Calculated properties

The (001) facet of β-BaMo2TeO9 (top layer O, then Te, from the bulk band edges) was studied in HSE, where its surface electron affinity χ equals 4.69 eV. Br9 Cs3 Y2 [R-3c] was studied in r2SCAN+rVV10, where its vibrational free energy at 50 K equals 14 meV atom⁻¹, its vibrational free energy at 100 K equals 4 meV atom⁻¹, its vibrational free energy at 200 K equals -31 meV atom⁻¹, its vibrational free energy at 298 K equals -78 meV atom⁻¹, its vibrational free energy at 600 K equals -267 meV atom⁻¹ and its vibrational free energy at 1000 K equals -577 meV atom⁻¹. Ge6 Mn6 Zr1 [P6/mmm] was studied in r²SCAN, where its largest local moment equals 2.45 Bohr magnetons, its saturation magnetization equals 0.00 T, its unsigned degree of spin polarisation at E_F equals 0.00 % and its min(E_non-FM) − E_FM equals -11 meV per magnetic atom. Experiment gives it an ordered moment of 2.15 μB (for Mn, 2 K, neutron powder diffraction). Within optB88-vdW, Hf3 S1 Se3 Te2 [P1] (remark: doubtful: it includes the strain energy of another functional's geometry) is found to have a mixing energy relative to Hf3SSe5 and Hf3STe5 in the R3 structure of 6.652 meV atom⁻¹. Within r2SCAN+rVV10, C7H5N3O2 [P-1] is found to have a 2p orbital population per N atom (occupied states) of 3.0 and a VBM-referenced center of mass of the occupied N 2p partial DOS of -5.78 eV. C18H13NO [C2/c] was studied in r2SCAN+rVV10, where its m_e* along c equals 2.4 mₑ, its electron effective mass m* parallel to the reciprocal axis a* equals 2.9 mₑ and its electron effective mass m_e* along the b direction equals 5.1 mₑ. C12H12Br2CdN2 [C2/c] was studied in r2SCAN+rVV10, where its m* of holes at 7° from the c-axis equals 3.4 mₑ, its hole effective mass at 7° from the a* axis equals 5.4 mₑ and its hole effective mass along the b axis equals 14 mₑ. Within MACE-MPA-0 (machine-learned potential), Ba2 O5 Pb1 Sr1 [P-42m] is found to have a max. Γ phonon freq. (computed cell) of 561.8 cm^-1. Within HSE, a neutral O interstitial (O_i) in Al1 Sr1 [Cmcm] (32-atom cell, Al-rich) (remark: doubtful: it includes the strain energy of another functional's geometry) is found to have a defect formation enthalpy ΔH_f of -4.97 eV. Within r2SCAN shifted to the HSE06 gap + spin-orbit coupling, Cd1 Cs1 Pb1 Rb1 [P2_1/m] is found to have a refractive index extrapolated to infinite wavelength of 3.40, an electronic part of the relative permittivity (ε_el) of 11.5, a refractive index at a wavelength of 589 nm of 3.22, a long-wavelength refractive-index anisotropy of 0.724, a double refraction for 589 nm light of 1.236 and a threshold energy for direct absorption of 1 per micrometer of 0.76 eV. Within r2SCAN+rVV10, Br8 Cs1 H2 Os1 [P-1] is found to have a largest local spin moment inside an integration sphere of 1.64 Bohr magnetons. A Cu substitutional on Hg (Cu_Hg) in Cd1 Hg1 O1 Se1 [Pca2_1] (1 in 8) was studied in GGA-PBEsol, where its lattice constant a equals 6.642 Å, its b lattice parameter equals 7.842 Å, its lattice constant c equals 6.361 Å, its avg. dopant–NN distance equals 1.931 Å and its change in average atomic volume equals -2.063 %.